AsNbRu (space group F$\bar{4}$3m, no. 216) | r²SCAN + SOC | magnitude of the valence-band spin splitting: 0.00 meV | energy separation of the spin-split conduction bands: 0.00 meV
monoclinic GaAlO3 (space group C2/m), at 300 K | DFT-r2SCAN | phonon thermal conductivity along the a axis: 19 W m⁻¹ K⁻¹ | κ$_L$ along b: 37 W m⁻¹ K⁻¹ | κ$_L$ along c: 22 W m⁻¹ K⁻¹
ScMn$_x$Ag$_{1-x}$Ge (x = 0.222) (space group P$\bar{6}$2m, no. 189), random solid solution | DFT-r2SCAN | ΔE$_{mix}$: 10.0 meV atom⁻¹ | ΔH$_{mix}$/[x(1 − x)]: 0.174 eV per shared site | D$_{calc}$: 6.51 g/cm3 | deviation from Vegard's law, (V − V$_{Vegard}$)/V$_{Vegard}$: 0.3 %
CCrFe$_2$Sn (space group P4/mmm, no. 123), +3% uniaxial strain along [001], other dimensions held | PBEsol+DMFT | largest paramagnetic-state d-shell local moment at long times: 1.349 Bohr magnetons | largest instantaneous d-electron local moment: 2.409 Bohr magnetons | m*/m$_{band}$: 3.412
BrCrLi$_6$O$_5$ (space group I$\bar{4}$m2, no. 119) | r²SCAN+U | magnitude of C$_Q$(Br): 2.98 MHz | frequency of the uppermost Br NQR line: 1.49 MHz
GdO$_6$Pa$_2$ (space group Immm, no. 71) | DFT-r2SCAN | Drude plasma energy ħΩ_p: 1.30 eV | rms electron group velocity at E$_F$: 1.59 ×10⁵ m/s | figure of merit ρ$_{0λ}$: 47.8 ×10⁻¹⁶ Ω m² | smallest intraband plasma frequency: 0.84 eV | maximum Drude plasma frequency: 1.79 eV | best-axis ρλ: 25.7 ×10⁻¹⁶ Ω m²
CSc$_2$ (space group Fd$\bar{3}$m, no. 227) | AM05 | calculated bandgap: 0.00 eV
Fe$_2$Mo$_2$O$_7$(SeO$_3$)$_2$·H$_2$O (space group C2/c, no. 15) | r²SCAN+U | mean Fe Bader volume: 7.7 Å3 | mean Mo Bader volume: 9.4 Å3 | mean H Bader volume: 1.9 Å3 | mean Se Bader volume: 16.5 Å3 | mean O Bader volume: 14.4 Å3
Ag$_2$Ga$_2$S$_3$Se (space group C2, no. 5) | DFT-r2SCAN | phononic thermal conductivity κ$_{ph}$ parallel to the crystallographic a axis at 300 K from the BTE at the r2SCAN level: 0.79 W m⁻¹ K⁻¹ | r2SCAN lattice thermal conductivity κ$_L$ in the b direction at 300 K from the phonon Boltzmann equation: 0.80 W m⁻¹ K⁻¹ | lattice thermal conductivity along the c axis at 300 K (BTE, r2SCAN): 0.85 W m⁻¹ K⁻¹ | κ-weighted median phonon MFP (r2SCAN, BTE, 300 K): 8.3 nm | isotopically pure average lattice thermal conductivity at 300 K (r2SCAN, BTE): 0.80 W m⁻¹ K⁻¹ | four-phonon scattering rate of heat-carrying phonons normalized to their total rate at 300 K (Boltzmann equation, r2SCAN functional): 27.0 %
BaPt2Ge (space group Pnma) | DFT-r2SCAN | width of the photon-energy range with hyperbolic dispersion: 0.00 eV | average imaginary part of the interband relative permittivity (800–2500 nm): 28
cubic AlAs(110)/cubic PbS(100) interface | r²SCAN+rVV10 with HSE06 band edges | ΔE$_v$ (AlAs relative to PbS): -0.182 eV | ΔE$_c$ (AlAs relative to PbS): 1.35 eV
Cs$_4$P$_2$Se$_9$ (space group C2/c, no. 15), (11$\bar{1}$) face | DFT-r2SCAN | surface formation energy: 0.17 J/m^2
pyrochlore O$_7$Sm$_2$Ti$_2$ | DFT-r2SCAN | bulk modulus B$_0$: 202 GPa [experiment: bulk modulus = 185.4 GPa (pyrochlore, single crystal, single-crystal high-pressure XRD)]
Au$_2$Sn$_2$Zn (space group P2$_1$/m, no. 11) | DFT-r2SCAN | spectral reflectance R(λ) at 450 nm: 74 % | spectral reflectance R(λ) at 550 nm: 76 % | spectral reflectance R(λ) at 633 nm: 81 % | spectral reflectance R(λ) at 650 nm: 81 %
As$_4$CdGe$_2$Mg (space group I$\bar{4}$, no. 82) | DFT-HSE06 | calculated minimum vertical gap between the valence and conduction bands: 1.12 eV | calculated SOC-corrected band gap: 1.07 eV
rock-salt CNb (space group Fm$\bar{3}$m, no. 225) | BLYP | bulk modulus B$_0$: 274 GPa [experiment: bulk modulus = 307 GPa (initial value from lattice parameter compression, shock-based marker pressure scale, high-pressure X-ray diffraction)]
BeSc$_2$Si (space group P2$_1$/m, no. 11) | DFT-r2SCAN | atomic volume: 17.6 Å3/atom
hcp Eu (space group P63/mmc) | DFT-r2SCAN (remark: metallic, and in good metals electrons carry most of the heat) | B/G: 2.10 | transverse sound velocity: 1.07 km/s | minimum lattice thermal conductivity: 0.19 W m⁻¹ K⁻¹ [experiment: Eu (Im-3m): transverse speed of sound = 1.237 km/s (293 K)]
AcNb$_2$O$_7$Tl (space group P4/mmm, no. 123) | DFT-r2SCAN | valence-band hole effective mass within the ab plane: 1.4 m_0
CdH2I5 (space group P1) | r²SCAN+rVV10 | formation energy from the elements: -0.15 eV per atom
monoclinic CaGa$_2$O$_4$ | DFT-HSE06 | calculated bandgap: 4.88 eV
Tl2VF6 (space group C2/m) | DFT-HSE06 | calculated bandgap: 3.05 eV
Al$_2$BiS$_4$ (space group P4/nnc, no. 126), at 600 K | DFT-r2SCAN | upper cut-off frequency enclosing 50% of the integrated spectral thermal conductivity κ(ω): 35 1/cm | upper cut-off frequency enclosing 90% of the integrated spectral thermal conductivity κ(ω): 243 1/cm
Nb2FeB2 (space group Cmmm) | DFT-r2SCAN | formation energy from the elements: -0.63 eV per atom